compound & symmetry & system & functional & remark & cell volume per atom [Å³/atom] & experimental value \\
\hline
BaFeNiP₂ & F222 & - & DFT-PBEsol & - & 17.5 & - \\
Ba₃Ni₂Sb₄ & C2/m & - & r²SCAN+rVV10 & - & 31.6 & - \\
NbPdGe & P-6m2 & - & SCAN+rVV10 & - & 15.5 & - \\
CoS2O6F2 & P-3 & - & r²SCAN+U+rVV10 & - & 12.9 & - \\
CuGe₄Se₃Te₂ & I4mm & at 2 GPa & optB88-vdW & - & 23.7 & - \\
Co3Zn2B2 & Cmmm & spins ferromagnetic & DFT-HSE06 & doubtful: the cell isn't fully relaxed & 10.3 & - \\
CsTl₂InCl₆ & R3 & - & DFT (LDA) & - & 31.9 & - \\
silver tetrathiophosphate & Pmn2₁ & - & DFT-HSE06 & - & 22.0 & volume 21.32 Å³/atom (diffraction) \\
Ti₆BP₂ & P-62m & - & DFT-r2SCAN & - & 14.0 & - \\
Ti₂NbNi & P4/mmm & - & mBEEF & - & 15.1 & - \\
BaZrAs₂ & P6₃/mmc & ε_biax = -0.5% in the (10-10) plane & DFT-PBEsol & - & 25.6 & - \\
Sn3(P2O7)2 & P-1 & - & r²SCAN+rVV10 & - & 15.1 & - \\
GaAlB2Sb4 & Amm2 & - & DFT-r2SCAN & - & 23.4 & - \\
NaHf2Cl6 & P-31m & - & DFT-PBEsol & - & 23.8 & - \\
Rb2SeO4 & Pnma & - & DFT-r2SCAN & - & 18.9 & volume 19.18 Å³/atom (diffraction) \\
MgRhGe & I4/mmm & - & DFT-r2SCAN & - & 17.0 & - \\
Re3P4 & C2/m & - & DFT-r2SCAN & - & 14.6 & - \\
TeSe₂ & C2 & at 4 GPa & optB88-vdW & - & 25.5 & - \\
Ge₃Si₄C₃ & R3m & +4.5% uniaxial strain parallel to [11-20] & DFT-PBEsol & - & 15.2 & - \\
Fe2VTe4 & C2/m & - & DFT-r2SCAN & - & 26.0 & - \\
niobium dioxide & P2₁/c & - & DFT-r2SCAN & - & 11.7 & NbO2 (I41/a): volume 11.59 Å³/atom (diffraction) \\
copper tantalum telluride & P-43m & - & DFT-r2SCAN & - & 26.5 & - \\
In4SSe & C2/m & +1% biaxial strain in the (001) plane & DFT-PBEsol & - & 25.5 & - \\
HoScRu₂B₄ & Pmn2₁ & - & DFT-r2SCAN & - & 11.8 & - \\